Calculated properties

r2SCAN run on Ru2WLi (Fm-3m) finished: shear modulus = 92 GPa, Young's modulus = 245 GPa
r2SCAN run on Sr3NF3 (Pm-3m) finished: shear modulus = 42.0 GPa, Young's modulus = 104 GPa, Poisson ratio = 0.23, density = 4.07 g/cm³, hydrostatic bulk modulus = 64.7 GPa, universal anisotropy index = 0.36
PBEsol run on Sc3P (Cmcm) finished: shear modulus = 50 GPa, Young's modulus = 125 GPa
r2SCAN run on Ga3RhSc3Si2 (P-62m) finished: shear modulus = 77.8 GPa, Young's modulus = 191 GPa, Poisson ratio = 0.23, density = 5.54 g/cm³, hydrostatic bulk modulus = 117 GPa, universal anisotropy index = 0.19
r2SCAN run on Cu5Pd (Cmmm) finished: shear modulus = 55 GPa, Young's modulus = 150 GPa
r2SCAN+rVV10 run on rubidium fluorosulfite (P21/m) finished: shear modulus = 10 GPa, Young's modulus = 27 GPa
r2SCAN run on WV4S8 (P63/mmc) finished: shear modulus = 68.5 GPa, Young's modulus = 162 GPa, Poisson ratio = 0.18, density = 4.99 g/cm³, hydrostatic bulk modulus = 85.2 GPa, universal anisotropy index = 0.01
r2SCAN run on InPtLa3 (C2/m) finished: shear modulus = 13.2 GPa, Young's modulus = 35.5 GPa, Poisson ratio = 0.34, density = 7.46 g/cm³, hydrostatic bulk modulus = 36.8 GPa, universal anisotropy index = 3.1
r2SCAN run on Sc2Mo3Si4 (Pnma) finished: shear modulus = 110 GPa, Young's modulus = 274 GPa, Poisson ratio = 0.24, density = 5.82 g/cm³, hydrostatic bulk modulus = 178 GPa, universal anisotropy index = 0.09
r2SCAN run on In3AgAs2Te2 (P-4m2) finished: shear modulus = 19 GPa, Young's modulus = 51 GPa
r2SCAN run on Al4Cu (Cmmm) finished: shear modulus = 29 GPa, Young's modulus = 78 GPa
r2SCAN run on InZn7Y2 (P-4m2) finished: shear modulus = 38.1 GPa, Young's modulus = 99.1 GPa, Poisson ratio = 0.30, density = 6.73 g/cm³, hydrostatic bulk modulus = 82.5 GPa, universal anisotropy index = 0.24
r2SCAN run on ordered Sc0.25Al0.75N (Pmn21) finished: shear modulus = 94 GPa, Young's modulus = 241 GPa
r2SCAN run on calcium niobium oxynitride (Pmc21) finished: shear modulus = 85.2 GPa, Young's modulus = 214 GPa, Poisson ratio = 0.25, density = 4.78 g/cm³, hydrostatic bulk modulus = 142 GPa, universal anisotropy index = 0.33
r2SCAN run on Cu2GdSi2 (I4/mmm) finished: shear modulus = 80.3 GPa, Young's modulus = 198 GPa, Poisson ratio = 0.23, density = 7.17 g/cm³, hydrostatic bulk modulus = 123 GPa, universal anisotropy index = 0.17
r2SCAN run on PtYGe2 (Immm) finished: shear modulus = 58.5 GPa, Young's modulus = 151 GPa, Poisson ratio = 0.29, density = 9.23 g/cm³, hydrostatic bulk modulus = 123 GPa, universal anisotropy index = 0.44
r2SCAN run on BYNO (Fm-3m) finished: shear modulus = 85 GPa, Young's modulus = 214 GPa; vs experiment: Young's modulus 217 GPa (nanoindentation)
r2SCAN run on In4IrRhSr2 (Amm2) finished: shear modulus = 27.6 GPa, Young's modulus = 71.6 GPa, Poisson ratio = 0.30, density = 7.98 g/cm³, hydrostatic bulk modulus = 55.1 GPa, universal anisotropy index = 1.7
r2SCAN run on Sc4Hf2N5 (C2/m) finished: shear modulus = 144 GPa, Young's modulus = 346 GPa
r2SCAN run on Al2Ag3La (Cmmm) finished: shear modulus = 44.7 GPa, Young's modulus = 115 GPa, Poisson ratio = 0.29, density = 7.09 g/cm³, hydrostatic bulk modulus = 90.2 GPa, universal anisotropy index = 0.11
r2SCAN run on Pd6Mg5Si (Cmmm) finished: shear modulus = 32 GPa, Young's modulus = 87 GPa
r2SCAN run on Al3CuNi (Cmcm) finished: shear modulus = 87 GPa, Young's modulus = 213 GPa
r2SCAN run on Mn3La4O12 (C2/m) finished: shear modulus = 63 GPa, Young's modulus = 167 GPa
r2SCAN run on Sc2B2I (P63/mmc) finished: shear modulus = 90 GPa, Young's modulus = 209 GPa